DFT results

According to HSE06, tetragonal PtV (No. 123) has a min. optical phonon freq. at Γ (imag. as negative) of 177.1 cm-1.
At the PBEsol level, tetragonal CoLaNiP2 (No. 119) (ε_biax = -1% in the (001) plane) shows a min. optical phonon freq. at Γ (imag. as negative) of 119.9 cm-1.
According to PBEsol, cubic C (No. 227) (ε_biax = +3% in the (110) plane) has a min. optical phonon freq. at Γ (imag. as negative) of 1194 cm-1, an orientationally averaged electronic relative permittivity ε_r,∞ of 5.991 and a mean long-wavelength refractive index of 2.448. As measured, unstrained C (diamond, Fd-3m) has an electronic permittivity of 5.7 and a refractive index of 2.419 (visible).
At the r²SCAN level, tetragonal Au2SrZr (No. 123) (lattice parameters set to SrZrPd2 values) shows a min. optical phonon freq. at Γ (imag. as negative) of 70.91 cm-1.
At the PBEsol level, Lu2Zr2S7 (Fd-3m) shows a min. optical phonon freq. at Γ (imag. as negative) of -95.28 cm-1.
According to AM05, tetragonal BGaHfTi2 (No. 123) has a min. optical phonon freq. at Γ (imag. as negative) of 108.8 cm-1.
At the PBEsol level, monoclinic AuGeNaSe2 (No. 13) shows a min. optical phonon freq. at Γ (imag. as negative) of 37.08 cm-1, an orientationally averaged electronic relative permittivity ε_r,∞ of 10.10 and a mean long-wavelength refractive index of 3.178.
At the PBEsol level, cubic CsH6LuRu (No. 216) shows a min. optical phonon freq. at Γ (imag. as negative) of -215.0 cm-1, an orientationally averaged electronic relative permittivity ε_r,∞ of 5.970, a mean long-wavelength refractive index of 2.443 and a signed birefringence (n_ε − n_ω) of 0.000.
According to PET-OMAD-S+D3(BJ) (machine-learned potential), kesterite-type Cu2Se4SnZn (sheared by +1.5% between the [110] and [001] axes) has a min. optical phonon freq. at Γ (imag. as negative) of 53.53 cm-1.
According to HSE06, hexagonal Mo2P3 (No. 187) (ε_biax = +1.5% in the (0001) plane) has a min. optical phonon freq. at Γ (imag. as negative) of 148.7 cm-1.
According to non-SCC DFTB (tight binding), hexagonal O2Si (No. 182) (+2.4% axial strain in the [0001] direction) has a min. optical phonon freq. at Γ (imag. as negative) of 42.48 cm-1.
According to HSE06, monoclinic CdCu2SSeSiTe2 (No. 8) (sheared by +2.4% between the [100] and [010] axes) has a min. optical phonon freq. at Γ (imag. as negative) of 45.42 cm-1.
At the PBEsol level, Sc2ZnGeO6 (R-3) shows a min. optical phonon freq. at Γ (imag. as negative) of 122.8 cm-1, an orientationally averaged electronic relative permittivity ε_r,∞ of 4.644, a direction-averaged lattice contribution to the thermal conductivity at 300 K of 6.443 W/mK, a basal-plane (⊥ c) lattice thermal conductivity at T = 300 K of 6.487 W/mK, a κ_L along the c axis at 300 K of 6.355 W/mK and an orientation-averaged phonon thermal conductivity at 300 K for isotopically pure material of 6.493 W/mK.
At the r²SCAN level, monoclinic KNaNb2O6 (No. 6) (ε_biax = -1.5% in the (001) plane) shows a min. optical phonon freq. at Γ (imag. as negative) of 94.78 cm-1, an orientationally averaged electronic relative permittivity ε_r,∞ of 4.739 and a mean long-wavelength refractive index of 2.177. When Na0.5K0.5NbO3 (alloy, Amm2) is measured, the refractive index is 2.23 (film, at 670 nm, along c, 298 K, approximate value, waveguide refractometry). When unstrained KNaNb2O6 (alloy, Amm2) is measured, the electronic permittivity is 4.8 (99% dense, 295 K, oscillator fit to infrared reflectivity and THz spectra).
At the r2SCAN+rVV10 level, orthorhombic Mo2Te8TiW (No. 25) (under an applied pressure of 1.5 GPa) shows a min. optical phonon freq. at Γ (imag. as negative) of 28.14 cm-1.
At the HSE06 level, MoB (I41/amd) shows a min. optical phonon freq. at Γ (imag. as negative) of 168.7 cm-1.
According to r²SCAN, tetragonal InIr2Pb (No. 123) has a min. optical phonon freq. at Γ (imag. as negative) of 58.89 cm-1.
At the PBEsol level, rhombohedral B5InP6 (No. 146) shows a min. optical phonon freq. at Γ (imag. as negative) of 122.3 cm-1, an orientationally averaged electronic relative permittivity ε_r,∞ of 10.95 and a mean long-wavelength refractive index of 3.310.
At the r²SCAN level, monoclinic ordered FeAl1.5Ga0.5 (No. 5) ((001)-plane biaxial strain: +1%, cell clamped out of plane) shows a min. optical phonon freq. at Γ (imag. as negative) of 110.2 cm-1.
According to MACE-MPA-0 (machine-learned potential), Ti5MoCo4 (P4/mmm) (+1.5% biaxial strain in the (110) plane, other dimensions held) has a min. optical phonon freq. at Γ (imag. as negative) of 51.62 cm-1.
At the r²SCAN level, cubic F6KTa (No. 225) shows a min. optical phonon freq. at Γ (imag. as negative) of -27.96 cm-1.
According to r2SCAN+D3(BJ), cubic AlF6Sc (No. 225) has a min. optical phonon freq. at Γ (imag. as negative) of -44.80 cm-1, an orientationally averaged electronic relative permittivity ε_r,∞ of 1.999, a mean long-wavelength refractive index of 1.414 and a signed birefringence (n_ε − n_ω) of 0.000.
At the MACE-MPA-0 (machine-learned potential) level, Mg9CdIn2 (P-3m1) shows a min. optical phonon freq. at Γ (imag. as negative) of 62.39 cm-1.
At the HSE12s level, cubic Ag7Sn (No. 225) (ε_biax = +1.5% in the (111) plane) shows a min. optical phonon freq. at Γ (imag. as negative) of 57.27 cm-1.
At the PET-OMat-S (machine-learned potential) level, tetragonal MoPt4 (No. 87) (ε_biax = +0.5% in the (001) plane) shows a min. optical phonon freq. at Γ (imag. as negative) of 106.2 cm-1.
At the HSE06 level, hexagonal BeKP (No. 187) shows a min. optical phonon freq. at Γ (imag. as negative) of 128.0 cm-1.
At the SevenNet-0 (machine-learned potential) level, AgCuAl (Fmmm) shows a min. optical phonon freq. at Γ (imag. as negative) of 62.17 cm-1.
At the PET-OMat-S (machine-learned potential) level, cubic BaGaPt4 (No. 216) shows a min. optical phonon freq. at Γ (imag. as negative) of 22.70 cm-1.
According to r²SCAN, monoclinic As3Ba3In2P (No. 5) has a min. optical phonon freq. at Γ (imag. as negative) of 40.26 cm-1.
At the Stillinger-Weber (force field) level, monoclinic Cd2STe3Zn2 (No. 5) shows a min. optical phonon freq. at Γ (imag. as negative) of 81.93 cm-1.
At the PBEsol level, monoclinic CdCuO4V (No. 8) (remark: doubtful) shows a min. optical phonon freq. at Γ (imag. as negative) of -174.0 cm-1.
According to PET-OMat-S (machine-learned potential), hexagonal N6Ta2VZr3 (No. 187) has a min. optical phonon freq. at Γ (imag. as negative) of 48.72 cm-1.